Calculated properties

crystal; symmetry; system; functional; remark; result; experimental value
Au5 Mn1; P-62m; +6.75% shear strain between [0001] and [1-100]; r2SCAN; -; wavenumber of the lowest-lying optical phonon at the Brillouin zone centre (negative if imaginary) 41.65 cm^-1; -
C16H14CdO7; P-1; -; r2SCAN+rVV10; -; "energy above hull (E_hull) 185 meV atom⁻¹; atomisation energy per atom 5.08 eV per atom; density 2.11 g/cm³"; -
a-SiO2-Na2O-BaO (molar ratio 73:12.4:14.6); -; -; r2SCAN+rVV10; a learned potential made the glass; "cv (harmonic, 500 K) 0.792 kJ/(kg K); cv (harmonic, 600 K) 0.834 kJ/(kg K)"; -
C14H24AuKN2O6S2; P-1; -; r2SCAN+rVV10; -; "average Bader volume of K 19.4 Å³; average Bader volume of Au 29.0 Å³; average Bader volume of C 7.9 Å³; average Bader volume of O 13.0 Å³; average Bader volume of N 21.8 Å³; average Bader volume of H 6.9 Å³"; -
Ag1 Mg1 Sc1 Sn1; Pmmm; -; r2SCAN; -; absorptive part ε2 of the interband dielectric function averaged from 800 to 2500 nm 21; -
Tl3TaS4; I-43m; -; r2SCAN and r2SCAN+rVV10; -; "largest linear electro-optic coefficient 0.23 pm/V; (n³r)_max 3.71 pm/V; maximum electro-optic figure of merit n³r/ε (ε along the field) 0.22 pm/V; refractive index (RI) 2.526"; -
LaMg2ZnP3; P63/mmc; -; r2SCAN; -; "elastic modulus c11 138 GPa; elastic modulus c12 40.3 GPa; elastic modulus c13 33.2 GPa; elastic modulus c33 124 GPa; elastic modulus c44 28.3 GPa"; -
MoAlB MAB phase; -; -; r2SCAN; -; "a-axis resistivity at 300 K 12 μΩ·cm; ρb(300 K) 80 μΩ·cm; resistivity parallel to c at 300 K 24 μΩ·cm"; resistivity 64 μΩ cm (single crystal, 300 K), resistivity 34.4 μΩ cm (ceramic, hot-pressed, up to 96.7% dense)
Co3 Ge4 Ni1 Y2; P-4m2; -; r2SCAN; -; N(EF) 0.64 per eV per atom; -
Mn1 Pa2 S4 Se1; C2/m; -; r2SCAN; -; "Mn 3d partial density of states at the Fermi level per eV per Mn atom 0.062; Pa 6d partial density of states at the Fermi level per eV per Pa atom 0.064; Pa 5f partial density of states at the Fermi level per eV per Pa atom 0.25; Se 4p partial density of states at the Fermi level per eV per Se atom 0.004; S 3p partial density of states at the Fermi level per eV per S atom 0.008"; -
Ag2 S2 Sn1 Te1; Imm2; -; HSE06+SOC; -; "intrinsic a-axis conductivity per unit relaxation time (σa/τ) at T = 600 K 0.00056 ×10¹⁸ per Ω m s; intrinsic a-axis conductivity per unit relaxation time (σa/τ) at T = 900 K 0.023 ×10¹⁸ per Ω m s; intrinsic σ/τ along b at 600 K 0.00021 ×10¹⁸ per Ω m s; intrinsic σ/τ along b at 900 K 0.0082 ×10¹⁸ per Ω m s; intrinsic c-axis conductivity normalised by the relaxation time τ at 600 K 0.00039 ×10¹⁸ per Ω m s; intrinsic c-axis conductivity normalised by the relaxation time τ at 900 K 0.015 ×10¹⁸ per Ω m s"; -
(101)-oriented Cr1 Ge1 V2 surface; P42/mmc; top layer 2 Ge, then VCr; r2SCAN; -; electron work function 4.9 eV; -
Ga1 Ge1 Mg2; P21/m; -; r2SCAN; -; "real part of the dielectric constant at a wavelength of 633 nm 22; absorptive part ε2 of the complex permittivity for 633 nm light 17"; -
Cs2Pd2PtSe4; Fmmm; -; PBE0; -; calculated band gap Eg 2.5 eV; -
Ag1 Cs1 F6 Na1; C2; -; r2SCAN; -; "separation of the two highest valence bands in the VBM spin channel 1.14 eV; ΔE to VB top of opposite spin 0.98 eV"; -
C6H4N4S3; P21/c; -; r2SCAN+rVV10; -; "number of 2p electrons per carbon atom in filled states 2.5; normalized first moment of the occupied C 2p projected density of states about the VBM -5.41 eV; number of 1s electrons per hydrogen atom in filled states 0.6; normalized first moment of the occupied H 1s projected density of states about the VBM -6.07 eV; number of 2p electrons per nitrogen atom in filled states 3.4; normalized first moment of the occupied N 2p projected density of states about the VBM -3.52 eV"; -
Br9 Ca2 Cs3 Tl1; P-3m1; -; r2SCAN+rVV10; -; "mean Bader effective charge QB of Cs 0.88 e; mean Bader effective charge QB of Tl 0.93 e; mean Bader effective charge QB of Ca 1.54 e; mean Bader effective charge QB of Br -0.74 e"; -
Na2ZnGeO4; Pc; electrons; r2SCAN+SOC; -; "peak relaxation-time-normalized power factor at 300 K 2.6 ×10¹⁰ W/(m K² s); peak relaxation-time-normalized power factor at 600 K 7.1 ×10¹⁰ W/(m K² s); peak relaxation-time-normalized power factor at 900 K 13 ×10¹⁰ W/(m K² s)"; -
zinc-blende ZnO; -; magnesium-on-zinc substitution, in the growth that favours it most; r2SCAN with HSE06 band edges; -; energy of formation for net charge 0 with the electron chemical potential at the VBM 0.14 eV; -
Rb2 S4 Sr1 Th1; P2/m; hydrogen interstitial defect, in the growth that favours it most; r2SCAN+rVV10 with HSE06 band edges; -; "energy of formation for net charge +1 with the electron chemical potential at the VBM -0.42 eV; energy of formation for net charge -1 with the electron chemical potential at the VBM 3.78 eV"; -
chalcopyrite MgSnAs2; I-42d; at 300 K; r2SCAN+rVV10; -; "100 × F_cubic/F_harmonic at classical thermal displacements 19; four-phonon percentage of the total scattering rate of heat-carrying phonons 11; off-diagonal contribution to lattice thermal conductivity in percent 1"; -
AgCuGaF6; C2/c; -; r2SCAN and HSE06; -; largest ωLO among the polar modes 576 cm^-1; -
Ho2Ni2Al; Immm; (001) surface; r2SCAN; -; E_ads(N) from r2SCAN -1.64 eV; -
BaLa2ZnS5; I4/mcm; electrons; HSE06+SOC; -; "S at carrier concentration 1e+18 cm⁻³ and T = 600 K -506 uV/K; S at carrier concentration 1e+19 cm⁻³ and T = 600 K -311 uV/K; S at carrier concentration 1e+20 cm⁻³ and T = 600 K -140 uV/K; S at carrier concentration 1e+21 cm⁻³ and T = 600 K -39 uV/K"; -
Hf1 Mn1 O12 S3; R3c; -; r2SCAN+U and HSE06; -; "peak electromechanical coupling k² of the shear thickness mode 0.5 %; maximum e31,f 0.15 C m⁻²; (e31,f²/ε)_max 0.39 GPa"; -
La13In2; P-1; -; r2SCAN; -; volume per atom 36 Å³ per atom; -
Ca1 P2 Sr1 Zn1; Cmc21; carbon-on-phosphorus substitution, site 4a at 0 0.17 0.73, in the growth that favours it most; r2SCAN with HSE06 band edges; further charges may be stable; "energy of formation for net charge 0 with the electron chemical potential at the VBM 2.83 eV; energy of formation for net charge -1 with the electron chemical potential at the VBM 2.99 eV"; -
Ba3 Ce1 Fe2 O8; P-3m1; -; r2SCAN+U; -; volume per atom 17 Å³ per atom; -
Al1 Ca1 Cr1 O4; Pnma; -; r2SCAN; -; bulk modulus 199 GPa; -
Ag5 Ca6 Pd1; Cmmm; -; r2SCAN; -; bulk modulus 42 GPa; -
ZrMnPd6; P4/mmm; -; r2SCAN; -; "electric field gradient Vzz at Zr -0.67 ×10²¹ V/m²; EFG asymmetry parameter η at the Zr site 0.00; unsigned quadrupole coupling constant (QCC) of Zr 2.87 MHz; highest zero-field quadrupole resonance frequency of the Zr nuclei 0.862 MHz; electric field gradient Vzz at Mn 0.28 ×10²¹ V/m²; EFG asymmetry parameter η at the Mn site 0.00"; -
Mo4 O15 Sm2; P-1; -; r2SCAN; -; "elastic modulus c44 32.5 GPa; elastic modulus c55 29.0 GPa; elastic modulus c66 38.0 GPa; elastic modulus c14 -0.6 GPa; elastic modulus c15 3.9 GPa; elastic modulus c16 -5.5 GPa"; -